Calculated properties

At the DFT-r2SCAN level, fcc platinum (+2.4% (001) biaxial strain, out-of-plane dimension fixed) shows a bulk resistivity at room temperature of 15 micro-ohm cm. As measured, unstrained Pt (Fm-3m) has a resistivity of 10.7 μΩ cm (printed as conductivity).

According to DFT-PBEsol, B2 AlRu in Pm-3m has a bulk resistivity at room temperature of 7 micro-ohm cm. In experiments on it, the resistivity is 14.3 μΩ cm (polycrystal, 300 K, van der Pauw).